Computed values

| Compound | Space group | System | Method | Remark | Result | measured |
|---|---|---|---|---|---|---|
| Sc<sub>3</sub>GaO | Pm-3m | spin-orbit: if heavy | r2SCAN with the coupling to phonons | - | γ (r2SCAN, with SOC correction if any) 9.59 mJ/(mol K²) | - |
| FeNbTe3 | P21/m | - | r2SCAN+rVV10 | - | elastic stiffness constant C<sub>11</sub> 37.1 GPa; elastic stiffness constant C<sub>12</sub> 10.2 GPa; elastic stiffness constant C<sub>13</sub> 14.9 GPa; elastic stiffness constant C<sub>22</sub> 79.1 GPa; elastic stiffness constant C<sub>23</sub> 15.8 GPa; elastic stiffness constant C<sub>33</sub> 79.4 GPa | - |
| GaAl<sub>2</sub>BSb<sub>4</sub> | Pmm2 | - | PET-OMat-S (machine-learned potential) | - | formation energy per atom 0.1 eV per atom | - |
| Na2O2 | P-62m | - | r2SCAN | - | single-axis rms displacement u<sub>rms</sub> (Na, 298 K) 0.103 Å; single-axis rms displacement u<sub>rms</sub> (O, 298 K) 0.099 Å | - |
| Tl<sub>6</sub>CoCl<sub>8</sub> | R-3m | - | r2SCAN+U+rVV10 | - | E<sub>hull</sub> 66 meV per atom; density 5.32 g/cm^3; energy of formation including the spin-orbit interaction -1.007 eV per atom | - |
| zinc-blende InP | - | - | BLYP | - | cell volume per atom 28 A^3/atom | volume 25.41 Å³/atom (diffraction) |
| BaAu<sub>2</sub>GeSeS<sub>3</sub> | P1 | - | r2SCAN+rVV10 | - | Ba-site V<sub>zz</sub> -7.27 ×10²¹ V/m²; EFG asymmetry (Ba) 0.69; absolute value of the nuclear quadrupole coupling constant of barium 41.5 MHz; highest NQR transition frequency for Ba 22.3 MHz; EFG asymmetry (Ge) 0.97 | - |
| ScAs(100)/BaCu<sub>4</sub>S<sub>3</sub>(010) | - | - | r2SCAN+rVV10 | this method failed a lab check: work of separation | work of separation 0.81 J m⁻² | - |